Calculated properties

With r2SCAN+rVV10, we obtain for PtSbTe<sub>4</sub> [P2/m, monoclinic] a volume of 28.3 Å³ per atom.

Calculations on MgYScIn [F-43m, cubic] with AM05 yield a volume of 23.8 Å³ per atom.

With TM, we obtain for Ca<sub>2</sub>Rh<sub>3</sub>As [R-3m, rhombohedral] a volume of 17.4 Å³ per atom.

Calculations on BaC<sub>2</sub>O<sub>4</sub>·2H<sub>2</sub>O [P2<sub>1</sub>/c, monoclinic] with r2SCAN+rVV10 yield a volume of 10.5 Å³ per atom.

With HISS, we obtain for RuAl2 [Fddd] (-0.75% uniaxial strain along [010]) a volume of 13.4 Å³ per atom.

Calculations on Ta<sub>2</sub>V<sub>4</sub>FeIr [Pm, monoclinic] (under uniaxial strain of +1% in the [010] direction) with r²SCAN yield a volume of 14.3 Å³ per atom.

Calculations on K<sub>3</sub>Sc<sub>2</sub>HfTe<sub>6</sub> [C2/m, monoclinic] with r2SCAN+rVV10 yield a volume of 31.4 Å³ per atom.

Calculations on EuNiGe<sub>3</sub> [I4mm, tetragonal] with PET-OMat-S (machine-learned potential) yield a volume of 18.8 Å³ per atom.

Calculations on ordered Cd<sub>0.5</sub>Zn<sub>0.5</sub>Se<sub>0.875</sub>Te<sub>0.125</sub> [Pmm2, orthorhombic] with GGA-PBEsol yield a volume of 25.9 Å³ per atom.

With HSE, we obtain for B2 TiOs a volume of 14.5 Å³ per atom. When it is measured, the volume is 14.61 Å³/atom (diffraction).

With r2SCAN+rVV10, we obtain for C<sub>36</sub>H<sub>36</sub>N<sub>2</sub>Si<sub>2</sub> [P-1, triclinic] a volume of 9.8 Å³ per atom.

With r2SCAN+rVV10, we obtain for H<sub>2</sub>SeO<sub>4</sub> [P2<sub>1</sub>2<sub>1</sub>2<sub>1</sub>, orthorhombic] a volume of 10.8 Å³ per atom. Experimentally, it has a volume of 11.54 Å³/atom (diffraction).

Calculations on CaMg<sub>2</sub>In [F-43m, cubic] with r²SCAN yield a volume of 24.8 Å³ per atom.

Calculations on Nb<sub>3</sub>B<sub>4</sub> [Immm, orthorhombic] with MACE-MPA-0 (machine-learned potential) yield a volume of 10.6 Å³ per atom. Experimentally, it has a volume of 10.97 Å³/atom (diffraction).

Calculations on CuAl [Pm-3m, cubic] with r²SCAN yield a volume of 12.9 Å³ per atom. Experiment gives CuAl (C2/m) a volume of 14.03 Å³/atom (diffraction).

Calculations on MnSnF6 [P-1] with r²SCAN yield a volume of 14.5 Å³ per atom. Experiment gives MnSnF6 (R-3) a volume of 14.93 Å³/atom (diffraction).

With SevenNet-0 (machine-learned potential), we obtain for CaTiSeO<sub>6</sub> [P-31c, trigonal] a volume of 12.4 Å³ per atom.

Calculations on BaTiTeO<sub>6</sub> [P-31c, trigonal] with r²SCAN yield a volume of 15.1 Å³ per atom.

Calculations on C<sub>14</sub>H<sub>14</sub>N<sub>2</sub>O<sub>4</sub>S [P-1, triclinic] with r2SCAN+rVV10 yield a volume of 9.6 Å³ per atom.

With r²SCAN, we obtain for Nb<sub>3</sub>WAl<sub>2</sub>C<sub>2</sub> [P3m1, trigonal] a volume of 14.2 Å³ per atom.

Calculations on GdAg2 [I4/mmm] with r²SCAN yield a volume of 21.8 Å³ per atom. Measurements on it find a volume of 21.84 Å³/atom (diffraction).

Calculations on CsRbSnTeS<sub>2</sub> [C2/m, monoclinic] with r2SCAN+rVV10 yield a volume of 37.0 Å³ per atom.

Calculations on Cr<sub>2</sub>FeB<sub>2</sub> [P4/mbm, tetragonal] with r²SCAN yield a volume of 8.8 Å³ per atom.

With r²SCAN, we obtain for Al4Sb3Te [I-42m] a volume of 29.9 Å³ per atom.

With SevenNet-l3i5 (machine-learned potential), we obtain for Ti<sub>2</sub>Ag<sub>2</sub>ZnF<sub>14</sub> [C2/m, monoclinic] a volume of 14.0 Å³ per atom.

Calculations on Au2InAl [P21/m] with r²SCAN yield a volume of 19.0 Å³ per atom.

With r²SCAN, we obtain for CsTi<sub>3</sub>O<sub>6</sub> [Immm, orthorhombic] a volume of 14.8 Å³ per atom.

With r²SCAN, we obtain for La<sub>3</sub>Ir<sub>2</sub>PtZn<sub>3</sub> [P-62m, hexagonal] a volume of 21.1 Å³ per atom.

With r²SCAN, we obtain for RhPd3Sb2 [C2/m] a volume of 17.4 Å³ per atom.

With DFT-LDA, we obtain for NaSrInF<sub>6</sub> [P312, trigonal] (under 2.5 GPa) a volume of 14.4 Å³ per atom.

Calculations on orthorhombic LaInO<sub>3</sub> with rev-vdW-DF2 yield a volume of 14.2 Å³ per atom. Experiment gives it a volume of 13.97 Å³/atom (295 K, diffraction).

Calculations on Ti2Fe3Al [P4/mmm] (+2% uniaxial strain along [001]) with rMS-RPBEl yield a volume of 12.6 Å³ per atom.